* TiTe2O6 (P2_1/c): DFT-r2SCAN molar heat capacity at constant volume at 50 K 38.7 J/(mol K), molar heat capacity at constant volume at 100 K 81.0 J/(mol K), molar heat capacity at constant volume at 200 K 139.5 J/(mol K), molar heat capacity at constant volume at 298 K 171.9 J/(mol K), molar heat capacity at constant volume at 600 K 207.0 J/(mol K), molar heat capacity at constant volume at 1000 K 217.8 J/(mol K)
* Nb3Au2 (I4/mmm): DFT-r2SCAN ΔE_hull 57 meV per atom, E_coh per atom 5.36 eV atom⁻¹, D(EF) 0.58 per eV per atom, γ_band 6.85 mJ/(mol K²), calculated density 12.74 g/cc, spin-orbit-corrected formation energy per atom -0.168 eV atom⁻¹
* wurtzite-derived Mg2PN3: DFT-r2SCAN S_vib at 50 K 1.8 J/(mol K), S_vib at 100 K 10.8 J/(mol K), S_vib at 200 K 40.8 J/(mol K), S_vib at 298 K 73.2 J/(mol K), S_vib at 600 K 153.0 J/(mol K), S_vib at 1000 K 222.6 J/(mol K)
* ZrPdGa intermetallic (P6_3/mmc): PBEsol+DMFT electronic specific heat coefficient 3.897 mJ/(mol K²)
* SrPd4Bi2 intermetallic (P4_2/mnm): DFT-r2SCAN ΔE_hull 37 meV per atom, E_coh per atom 3.72 eV atom⁻¹, D(EF) 0.41 per eV per atom, γ_band 6.79 mJ/(mol K²), calculated density 10.3 g/cc, spin-orbit-corrected formation energy per atom -0.437 eV atom⁻¹
* Sc6In2O (scandium indium oxide) (Fm-3m): DFT-PBEsol frequency of the lowest Γ-point optical mode (negative values denote imaginary frequencies) 104.9 1/cm, linear CTE α_avg (300 K) 11.21 10⁻⁶/K, Grüneisen γ(300 K) 1.374, isobaric heat capacity at 300 K 216.81 J/(mol K), 298.15 K entropy 281.61 J/(mol K)
* Mg2CdS3 (Cmc21), temperature: 300: self-consistent phonons (a learned potential corrected by r2SCAN+rVV10, on DFT's structure as the potential relaxed it when warm) S_vib (300 K, SCPH, r2SCAN-corrected MLIP) 171.0 J/(mol K), dynamical stabilization temperature (SCPH, r2SCAN-corrected potential) 0.0 K, degree of anharmonicity σ at 300 K from SCPH with a machine-learned potential corrected to r2SCAN, neglecting zero-point vibrations 0.22
* rocksalt CsBr: DFT-PBEsol linear CTE α_avg (300 K) 37.76 10⁻⁶/K, Grüneisen γ(300 K) 1.617, isobaric heat capacity at 300 K 52.26 J/(mol K), 298.15 K entropy 116.90 J/(mol K); vs measured: CsBr (Pm-3m): Grüneisen parameter 1.93 (298.15 K, thermodynamic), heat capacity 53 J/(mol K) (298 K); CsBr (cubic, Pm-3m): linear thermal expansion coefficient 48 10⁻⁶/K (single crystal), standard entropy 117 J/(mol K)
* ScTi2Ru (Immm): DFT-r2SCAN ΔE_hull 37 meV per atom, E_coh per atom 5.32 eV atom⁻¹, D(EF) 0.67 per eV per atom, γ_band 6.32 mJ/(mol K²), calculated density 5.83 g/cc
* V2PdS2Se4 (C2/m): PBEsol+DMFT electronic specific heat coefficient 7.137 mJ/(mol K²)
* HoCd2 (P6/mmm): DFT-r2SCAN ΔE_hull 0.0 meV per atom, D(EF) 0.64 per eV per atom, γ_band 4.50 mJ/(mol K²), calculated density 9.08 g/cc
* Pd2InBi (Pbcm): DFT-r2SCAN ΔE_hull 51 meV per atom, E_coh per atom 3.62 eV atom⁻¹, D(EF) 0.39 per eV per atom, γ_band 3.68 mJ/(mol K²), calculated density 10.46 g/cc, spin-orbit-corrected formation energy per atom -0.364 eV atom⁻¹
* CoNi intermetallic (R-3m): DFT-r2SCAN ΔE_hull 40 meV per atom, E_coh per atom 4.67 eV atom⁻¹, D(EF) 1.00 per eV per atom, γ_band 4.74 mJ/(mol K²), calculated density 9.22 g/cc
* U2NpZrN4 (P2/m): DFT-r2SCAN ΔE_hull 8 meV per atom, E_coh per atom 6.68 eV atom⁻¹, D(EF) 0.57 per eV per atom, γ_band 10.72 mJ/(mol K²), calculated density 12.68 g/cc, spin-orbit-corrected formation energy per atom -1.682 eV atom⁻¹
* MoRu3 intermetallic (P6_3/mmc): DFT-r2SCAN S_vib at 50 K 5.6 J/(mol K), S_vib at 100 K 32.4 J/(mol K), S_vib at 200 K 84.4 J/(mol K), S_vib at 298 K 120.4 J/(mol K), S_vib at 600 K 187.6 J/(mol K), S_vib at 1000 K 238.4 J/(mol K)
* Ta3W2Ru intermetallic (P4/mmm): DFT-r2SCAN ΔE_hull 11 meV per atom, E_coh per atom 7.94 eV atom⁻¹, D(EF) 0.46 per eV per atom, γ_band 6.48 mJ/(mol K²), calculated density 17 g/cc, spin-orbit-corrected formation energy per atom -0.258 eV atom⁻¹
* Sc2CrAlC (scandium chromium aluminum carbide) (P4/mmm): DFT-r2SCAN ΔE_hull 72 meV per atom, E_coh per atom 5.01 eV atom⁻¹, D(EF) 0.28 per eV per atom, γ_band 3.25 mJ/(mol K²), calculated density 3.73 g/cc
* TiVFeCo intermetallic (F-43m), (110) surface plane, 4.1-Å-thick slab: PBEsol+DMFT electronic specific heat coefficient 18.000 mJ/(mol K²)
* ScTiFe3Re (R3m): PBEsol+DMFT (remark: not the ground state) electronic specific heat coefficient 50.724 mJ/(mol K²)
* Ta4TiN5 (tantalum titanium nitride) (P-6m2): PBEsol+DMFT electronic specific heat coefficient 7.93 mJ/(mol K²)
* ZrPdAl intermetallic (P-62c): DFT-r2SCAN ΔE_hull 0.0 meV per atom, E_coh per atom 5.26 eV atom⁻¹, D(EF) 0.49 per eV per atom, γ_band 3.45 mJ/(mol K²), calculated density 7.03 g/cc
* LaMg2Ni9 intermetallic (R-3m): PBEsol, quasi-harmonic to first order, at constant pressure, with the electrons' part, if any PBEsol specific heat at constant pressure at 300 K 292 J/(mol K)
* ordered W0.5Mo0.5C (Imm2): DFT-r2SCAN ΔE_hull 17 meV per atom, E_coh per atom 7.36 eV atom⁻¹, D(EF) 0.04 per eV per atom, γ_band 0.22 mJ/(mol K²), calculated density 12.15 g/cc, spin-orbit-corrected formation energy per atom -0.138 eV atom⁻¹
* Cr6RuPd intermetallic (Pm-3): PBEsol+DMFT electronic specific heat coefficient 30.416 mJ/(mol K²)
* Sc3Pt2In intermetallic (P4/mmm): DFT-r2SCAN ΔE_hull 39 meV per atom, E_coh per atom 5.36 eV atom⁻¹, D(EF) 0.56 per eV per atom, γ_band 7.92 mJ/(mol K²), calculated density 9.14 g/cc, spin-orbit-corrected formation energy per atom -1.036 eV atom⁻¹
* Sc2CrMn3 intermetallic (P6_3/mmc): DFT-r2SCAN ΔE_hull 7 meV per atom, E_coh per atom 3.64 eV atom⁻¹, D(EF) 0.92 per eV per atom, γ_band 13.02 mJ/(mol K²), calculated density 4.90 g/cc
* BiSc5Se4 (Immm): DFT-r2SCAN ΔE_hull 63 meV per atom, E_coh per atom 4.83 eV atom⁻¹, D(EF) 0.58 per eV per atom, γ_band 13.7 mJ/(mol K²), calculated density 5.73 g/cc, spin-orbit-corrected formation energy per atom -1.570 eV atom⁻¹
* YCo4Ga (F-43m): DFT-r2SCAN ΔE_hull 153 meV per atom, E_coh per atom 4.41 eV atom⁻¹, D(EF) 1.15 per eV per atom, γ_band 16.20 mJ/(mol K²), calculated density 7.79 g/cc
* Ti2VRh9 (P4/mmm): DFT-r2SCAN ΔE_hull 0.0 meV per atom, E_coh per atom 5.84 eV atom⁻¹, D(EF) 0.64 per eV per atom, γ_band 18.0 mJ/(mol K²), calculated density 10.78 g/cc
* Y3Fe2Si4 (yttrium iron silicide) (C2/m): DFT-r2SCAN ΔE_hull 66 meV per atom, E_coh per atom 5.14 eV atom⁻¹, D(EF) 0.38 per eV per atom, γ_band 8.01 mJ/(mol K²), calculated density 4.96 g/cc
* ordered Sr0.5Ca0.5Te (P4/mmm): r2SCAN+rVV10 S_vib at 50 K 13.4 J/(mol K), S_vib at 100 K 36.4 J/(mol K), S_vib at 200 K 67.0 J/(mol K), S_vib at 298 K 86.2 J/(mol K), S_vib at 600 K 120.6 J/(mol K), S_vib at 1000 K 146.0 J/(mol K)
* In2MoO5 (indium molybdenum oxide) (C2/c): PET-OMat, harmonic, at constant volume, on a structure that the potential relaxed and DFT didn't constant-volume heat capacity CV at 298 K (MLIP, harmonic approximation) 158.4 J/(mol K)